Nb2V3Si in R-3m / r²SCAN / formation energy per atom -0.35 eV atom⁻¹
BaSrCuSi in R3m / r²SCAN+rVV10 / formation energy per atom -0.33 eV atom⁻¹
hexagonal Ca₂Ag₇In₁₂ in P6̄ / r²SCAN / formation energy per atom -0.17 eV atom⁻¹
La6LuSe8 in Fm-3m / HSE06 / formation energy per atom -2.19 eV atom⁻¹
IrIn2Ga in I41/amd / r²SCAN / formation energy per atom -0.25 eV atom⁻¹
WRh6Zn5 in Cmmm / r²SCAN / formation energy per atom -0.45 eV atom⁻¹
YAlO2S in P4mm / LDA / formation energy per atom -3.13 eV atom⁻¹
ZnGaTe2I in Cm / r²SCAN+rVV10 / formation energy per atom -0.49 eV atom⁻¹
cubic Ba₂Sr₆PdAu in Fm3̄m / r²SCAN / formation energy per atom -0.32 eV atom⁻¹
Hf2Sn in I4/mmm / r²SCAN / formation energy per atom -0.33 eV atom⁻¹
monoclinic AcCuSeS in P2₁/c / r²SCAN / formation energy per atom -1.64 eV atom⁻¹
Ti2ZnIn in P4/mmm / r²SCAN / formation energy per atom -0.26 eV atom⁻¹
rhombohedral Zr₂Re₃Zn in R3̄m / r²SCAN / formation energy per atom -0.38 eV atom⁻¹
tetragonal Ni₂AuGa in P4/mmm / SCAN / formation energy per atom -0.24 eV atom⁻¹
rhombohedral RbHoS₂ in R3̄m / PBEsol (remark: not the ground state) / formation energy per atom -1.84 eV atom⁻¹
cubic potassium hexafluorotantalate(V) (KTaF₆) in Fm3̄m / MS-B86bl / formation energy per atom -3.13 eV atom⁻¹
PbHgIn2I4 in C2/m / r²SCAN+rVV10 / formation energy per atom -0.51 eV atom⁻¹
monoclinic Si₂Se in P2/c / r²SCAN+rVV10 / formation energy per atom -0.14 eV atom⁻¹
orthorhombic LaMgPdGa₂ in Imm2 / r²SCAN / formation energy per atom -0.70 eV atom⁻¹
K2S in Fm-3m / vdW-DF2 / formation energy per atom -1.30 eV atom⁻¹; vs measured: formation enthalpy = -376 kJ/mol (298 K)
HfTi2Cr in Immm / MS0 / formation energy per atom 0.08 eV atom⁻¹
Zr3NbZn4 in P4/mmm / r²SCAN / formation energy per atom -0.22 eV atom⁻¹
monoclinic BeSiPON₃ in P2₁/m / r²SCAN / formation energy per atom -1.45 eV atom⁻¹
Heusler Co₂MnSn / PBE+D3 / formation energy per atom -0.14 eV atom⁻¹; vs measured: formation enthalpy = -62.41 kJ/mol (powder, 298 K, high-temperature direct synthesis calorimetry)